- NaCl-type LiH: HSE06+D3 calculated E_g 3.88 eV
- Mg5Bi [R32]: r²SCAN calculated E_g 0.00 eV
- Rb2Cd3SiAs4 [Cm]: HSE06 calculated E_g 0.00 eV
- Ga2Si3O9 [P-1]: HSE06 calculated E_g 5.79 eV
- HfZr [P-6m2]: LDA calculated E_g 0.00 eV
- Ga2TeSe [P-6m2], ordering with P-6m2 symmetry, 0% of pairs unlike: r²SCANh calculated E_g 1.31 eV [observed: GaTe0.5Se0.5 (alloy, monoclinic, C2/m): band gap 1.8 eV (nanostructure, photoluminescence)]
- GaAlN2 [P4/mmm], uniaxial [100] strain of +1.5%: SCAN0 calculated E_g 3.48 eV
- AgAu2AlTe4 [I-42m]: HSE06 calculated E_g 0.00 eV
- LiZn2ScSe4 [I-42m]: HSE06 calculated E_g 3.16 eV
- BaZnO2 [P3_121]: HSE06 calculated E_g 3.94 eV
- Ba2ScSbO6 [Fm-3m]: HSE06 calculated E_g 5.32 eV [observed: band gap 4.2 eV (powder, diffuse reflectance)]
- Ba3Ge(PF6)8 [C2]: HSE06+D3 calculated E_g 7.62 eV
- Ga27As25N2 [P1]: HSE06 calculated E_g 0.85 eV
- Ba2OHI [P-1], ordering with P-1 symmetry, 43% of pairs unlike: HSE06 calculated E_g 4.22 eV
- NbMo4 [R-3m]: HISS calculated E_g 0.00 eV
- Ir3CuAl4 [P4/mmm], lattice parameters set to Co3CuAl4 values: GGA-PBEsol calculated E_g 0.00 eV